CsHg2InBr8 (P-1) was studied in r2SCAN+rVV10, where its calculated least direct gap equals 2.24 eV and its calculated band gap with spin-orbit coupling equals 2.18 eV.

Within HSE06, C8H9F8N4NiP (P4/nmm) is found to have a calculated least direct gap of 3.66 eV.

CsHg4I (F-43m) was studied in HSE06, where its calculated least direct gap equals 1.13 eV, its calculated band gap with spin-orbit coupling equals 0.59 eV and its calculated least direct gap with spin-orbit coupling equals 0.92 eV.

Within HSE06, SrAg3F6 (Cmmm) is found to have a calculated least direct gap of 1.43 eV.

AgAlTeS (Cc) was studied in GW (G0W0@r2SCAN), where its calculated least direct gap equals 2.70 eV, its quasiparticle weight at valence top equals 0.78, its quasiparticle weight at conduction bottom equals 0.80, its calculated band gap with spin-orbit coupling equals 2.66 eV and its calculated least direct gap with spin-orbit coupling equals 2.66 eV.

Within r2SCAN, AcGaZrO5 (C2/c) is found to have a calculated least direct gap of 4.64 eV and a calculated band gap with spin-orbit coupling of 4.57 eV.

Within HSE06, K2CrP2S7 (C2/m) is found to have a calculated least direct gap of 2.52 eV.

AgNb3O8 (P2_1/c) was studied in HSE06, where its calculated least direct gap equals 3.31 eV and its calculated band gap with spin-orbit coupling equals 3.20 eV.

Within G0W0@PBE, Sr2CdGe2OS6 (P-42_1m) (at the r²SCAN equilibrium geometry) is found to have a calculated least direct gap of 4.07 eV. Measurements on it find a band gap of 2.95 eV (tetragonal).

Within HSE06, CrSbSe3 (Pnma) is found to have a calculated least direct gap of 1.52 eV and a calculated band gap with spin-orbit coupling of 1.19 eV. When it is measured, the band gap is 0.7 eV (polycrystal, resistivity against temperature).

Within HSE06, double perovskite Sr2YbRuO6 is found to have a calculated least direct gap of 2.47 eV.

Within HSE06, C8H36N4O16P4 (P-1) is found to have a calculated least direct gap of 7.28 eV and a calculated band gap with spin-orbit coupling of 7.28 eV.